Computed values

AlSiO₃(OH) phase Egg was studied in r2SCAN, where its vibrational entropy at 50 K equals 0.7 J/(mol K), its vibrational entropy at 100 K equals 6.3 J/(mol K), its vibrational entropy at 200 K equals 30.8 J/(mol K), its vibrational entropy at 298 K equals 61.6 J/(mol K), its vibrational entropy at 600 K equals 144.2 J/(mol K) and its vibrational entropy at 1000 K equals 220.5 J/(mol K).

Y8As3PTe3 (R-3m) was studied in r2SCAN+rVV10, where its energy above the convex hull equals 66 meV/atom, its cohesive energy (E_coh) equals 5.29 eV atom⁻¹, its density of states at the Fermi level equals 0.45 per eV per atom, its Sommerfeld parameter γ from the bare DOS at E_F equals 15.8 mJ/(mol K²), its mass density equals 5.43 g/cm³ and its formation energy with SOC equals -1.622 eV atom⁻¹.

Ba5Te4Se (Immm) was studied in r2SCAN+rVV10, where its heat capacity C_v at 50 K equals 156 J/(mol K), its heat capacity C_v at 100 K equals 219 J/(mol K), its heat capacity C_v at 200 K equals 241 J/(mol K), its heat capacity C_v at 298 K equals 246 J/(mol K), its heat capacity C_v at 600 K equals 249 J/(mol K) and its heat capacity C_v at 1000 K equals 249 J/(mol K).

potassium nickel uranium selenide (K₂Ni₂USe₄) (P1̄, No. 2) was studied in r2SCAN, where its energy above the convex hull equals 43 meV/atom, its cohesive energy (E_coh) equals 4.08 eV atom⁻¹, its density of states at the Fermi level equals 0.26 per eV per atom, its Sommerfeld parameter γ from the bare DOS at E_F equals 5.49 mJ/(mol K²), its mass density equals 5.62 g/cm³ and its formation energy with SOC equals -1.129 eV atom⁻¹.

Within PET-OMAD-S (machine-learned potential), ordered Sn₀.₅Si₀.₅O₂ (C222₁, No. 20) is found to have an average linear thermal expansion coefficient at room temperature of 14.03 10⁻⁶/K, a Grüneisen parameter at room temperature of 0.215, a C_p at room temperature of 51.66 J/(mol K) and an entropy at 298.15 K of 61.32 J/(mol K).

Within PBEsol+DMFT, niobium tungsten carbide (NbWC₂) (Pmc2₁, No. 26) (2 + 2 superlattice) is found to have a linear specific heat coefficient γ of 5.336 mJ/(mol K²).

lanthanum scandium copper silicide (LaScCu₂Si₂) (P3̄m1, No. 164) was studied in r2SCAN, where its energy above the convex hull equals 0.0 meV/atom, its cohesive energy (E_coh) equals 4.87 eV atom⁻¹, its density of states at the Fermi level equals 0.34 per eV per atom, its Sommerfeld parameter γ from the bare DOS at E_F equals 4.80 mJ/(mol K²) and its mass density equals 5.53 g/cm³.

YCuSn intermetallic (Pnma, No. 62) was studied in r2SCAN, where its energy above the convex hull equals 40 meV/atom, its cohesive energy (E_coh) equals 4.40 eV atom⁻¹, its density of states at the Fermi level equals 0.30 per eV per atom, its Sommerfeld parameter γ from the bare DOS at E_F equals 2.10 mJ/(mol K²), its mass density equals 7.01 g/cm³ and its formation energy with SOC equals -0.642 eV atom⁻¹.

La₈Co₃Rh₂ intermetallic (C2/m, No. 12) was studied in r2SCAN, where its energy above the convex hull equals 120 meV/atom, its cohesive energy (E_coh) equals 4.55 eV atom⁻¹, its density of states at the Fermi level equals 0.67 per eV per atom, its Sommerfeld parameter γ from the bare DOS at E_F equals 20.4 mJ/(mol K²) and its mass density equals 6.57 g/cm³.

Within r2SCAN+rVV10, barium lanthanum selenide (BaLaSe₂) (P6₃/mmc, No. 194) is found to have an energy above the convex hull of 50 meV/atom, a cohesive energy (E_coh) of 5.25 eV atom⁻¹, a density of states at the Fermi level of 0.50 per eV per atom, a Sommerfeld parameter γ from the bare DOS at E_F of 4.72 mJ/(mol K²) and a mass density of 5.74 g/cm³.

Within r2SCAN, HfTaAl2 (P4/mmm) is found to have an energy above the convex hull of 106 meV/atom, a cohesive energy (E_coh) of 5.70 eV atom⁻¹, a density of states at the Fermi level of 0.52 per eV per atom, a Sommerfeld parameter γ from the bare DOS at E_F of 4.92 mJ/(mol K²), a mass density of 9.81 g/cm³ and a formation energy with SOC of -0.319 eV atom⁻¹.

Within first-order quasi-harmonic phonons in HSE06 (with r2SCAN's k-mesh correction), Mg2CdO3 (Cmc21) is found to have an α_L (directional avg., 300 K, HSE06) of 4.9 10⁻⁶/K, a mean α_L (HSE06, 300–1000 K) of 6.7 10⁻⁶/K, an average Grüneisen parameter at room temperature (HSE06) of 0.70, a rate of pressure rise with temperature at constant volume (HSE06, 300 K) of 1.68 MPa/K, a HSE06 bulk modulus (Reuss average) at room temperature of 113.7 GPa and a HSE06 isobaric heat capacity at room temperature of 115.8 J/(mol K).

hafnium iron antimonide (Hf₅FeSb₂) (I4/mcm, No. 140) was studied in r2SCAN, where its energy above the convex hull equals 18 meV/atom, its cohesive energy (E_coh) equals 5.64 eV atom⁻¹, its density of states at the Fermi level equals 0.74 per eV per atom, its Sommerfeld parameter γ from the bare DOS at E_F equals 14.08 mJ/(mol K²), its mass density equals 12.07 g/cm³ and its formation energy with SOC equals -0.445 eV atom⁻¹.

titanium gold nitride (Ti₃AuN) (Pm3̄m, No. 221) was studied in PBEsol+DMFT, where its linear specific heat coefficient γ equals 19.055 mJ/(mol K²).

A (100)-oriented surface of MgPt₂Ni intermetallic (I4/mmm, No. 139) (5.9 Å film) was studied in PBEsol+DMFT, where its linear specific heat coefficient γ equals 24.228 mJ/(mol K²).

Within PBEsol+DMFT, tantalum cobalt silicide (TaCo₄Si₅) (P4/mmm, No. 123) (on the lattice of TaCo4Al5) is found to have a linear specific heat coefficient γ of 30.53 mJ/(mol K²).

Within r2SCAN, Ca₂Ag₅Zn₂Al intermetallic (P4/mbm, No. 127) is found to have an energy above the convex hull of 93 meV/atom, a cohesive energy (E_coh) of 2.66 eV atom⁻¹, a density of states at the Fermi level of 0.37 per eV per atom, a Sommerfeld parameter γ from the bare DOS at E_F of 8.7 mJ/(mol K²) and a mass density of 6.61 g/cm³.

Within PBEsol+DMFT, MoPt₂Al intermetallic (P4/mmm, No. 123) is found to have a linear specific heat coefficient γ of 8.080 mJ/(mol K²).

titanium telluride (Ti₃Te) (Pm3̄m, No. 221) was studied in PBEsol+DMFT, where its linear specific heat coefficient γ equals 17.264 mJ/(mol K²).

Ir₃Co₄ intermetallic (R3̄m, No. 166) was studied in PBEsol+DMFT, where its linear specific heat coefficient γ equals 74.27 mJ/(mol K²).

Within r2SCAN+rVV10, Cu₂HgSnTe₃Se (Cm, No. 8) is found to have a vibrational entropy at 50 K of 70.4 J/(mol K), a vibrational entropy at 100 K of 158.4 J/(mol K), a vibrational entropy at 200 K of 278.4 J/(mol K), a vibrational entropy at 298 K of 354.4 J/(mol K), a vibrational entropy at 600 K of 491.2 J/(mol K) and a vibrational entropy at 1000 K of 592.8 J/(mol K).

TiV3C (Pnma) was studied in r2SCAN, where its energy above the convex hull equals 83 meV/atom, its cohesive energy (E_coh) equals 5.60 eV atom⁻¹, its density of states at the Fermi level equals 0.68 per eV per atom, its Sommerfeld parameter γ from the bare DOS at E_F equals 7.95 mJ/(mol K²) and its mass density equals 5.88 g/cm³.

tantalum rhenium silicide (TaReSi) (Ima2, No. 46) was studied in r2SCAN, where its energy above the convex hull equals 0.0 meV/atom, its cohesive energy (E_coh) equals 7.27 eV atom⁻¹, its density of states at the Fermi level equals 0.27 per eV per atom, its Sommerfeld parameter γ from the bare DOS at E_F equals 1.89 mJ/(mol K²), its mass density equals 14.71 g/cm³ and its formation energy with SOC equals -0.533 eV atom⁻¹. When it is measured, the Sommerfeld coefficient is 5.37 mJ/(mol K²) (below 15 K, from the heat capacity, on a polycrystal).

MnRu₂ intermetallic (Cm, No. 8) was studied in r2SCAN, where its energy above the convex hull equals 58 meV/atom, its cohesive energy (E_coh) equals 5.30 eV atom⁻¹, its density of states at the Fermi level equals 0.73 per eV per atom, its Sommerfeld parameter γ from the bare DOS at E_F equals 5.16 mJ/(mol K²) and its mass density equals 10.56 g/cm³.

barium telluride (Ba₆Te₅) (C2/m, No. 12) was studied in r2SCAN+rVV10, where its energy above the convex hull equals 42 meV/atom, its cohesive energy (E_coh) equals 4.23 eV atom⁻¹, its density of states at the Fermi level equals 0.47 per eV per atom, its Sommerfeld parameter γ from the bare DOS at E_F equals 12.3 mJ/(mol K²), its mass density equals 4.78 g/cm³ and its formation energy with SOC equals -1.874 eV atom⁻¹.

Within r2SCAN, Y₂Co₃Ni intermetallic (R3̄m, No. 166) is found to have an energy above the convex hull of 33 meV/atom, a cohesive energy (E_coh) of 4.69 eV atom⁻¹, a density of states at the Fermi level of 0.30 per eV per atom, a Sommerfeld parameter γ from the bare DOS at E_F of 4.26 mJ/(mol K²) and a mass density of 7.38 g/cm³.

titanium tantalum telluride (TiTaTe₄) (P3̄m1, No. 164) was studied in PBEsol+DMFT at 600 K with a fixed double counting, where its proportion of states on the magnetic ions at the poorer edge of the DMFT band gap, defined as 0 if the gap is absent or set by a broad band equals 0.00 % and its electronic heat capacity coefficient by DMFT equals 10.2 mJ/(mol K²).

Within r2SCAN, Mg6CdZnO8 (P4/mmm) is found to have a vibrational entropy at 50 K of 6 J/(mol K), a vibrational entropy at 100 K of 45 J/(mol K), a vibrational entropy at 200 K of 166 J/(mol K), a vibrational entropy at 298 K of 278 J/(mol K), a vibrational entropy at 600 K of 523 J/(mol K) and a vibrational entropy at 1000 K of 720 J/(mol K).

Cu₃TaTe₃Se (R3m, No. 160) was studied in r2SCAN+rVV10, where its vibrational entropy at 50 K equals 45.6 J/(mol K), its vibrational entropy at 100 K equals 122.4 J/(mol K), its vibrational entropy at 200 K equals 236.8 J/(mol K), its vibrational entropy at 298 K equals 312.0 J/(mol K), its vibrational entropy at 600 K equals 448.0 J/(mol K) and its vibrational entropy at 1000 K equals 549.6 J/(mol K).

Within r2SCAN, EuGa₂ intermetallic (Imma, No. 74) is found to have an energy above the convex hull of 7 meV/atom, a cohesive energy (E_coh) of 3.25 eV atom⁻¹, a density of states at the Fermi level of 0.49 per eV per atom, a Sommerfeld parameter γ from the bare DOS at E_F of 3.51 mJ/(mol K²) and a mass density of 7.37 g/cm³.

cobalt gallium selenide (Co₂Ga₂Se₅) (P3̄m1, No. 164) (at 4.5 GPa) was studied in PBEsol+DMFT, where its linear specific heat coefficient γ equals 42.273 mJ/(mol K²).

Sr₂IrAu₃Sn₄ intermetallic (P4̄m2, No. 115) was studied in r2SCAN, where its energy above the convex hull equals 72 meV/atom, its cohesive energy (E_coh) equals 3.93 eV atom⁻¹, its density of states at the Fermi level equals 0.49 per eV per atom, its Sommerfeld parameter γ from the bare DOS at E_F equals 11.5 mJ/(mol K²), its mass density equals 9.73 g/cm³ and its formation energy with SOC equals -0.532 eV atom⁻¹.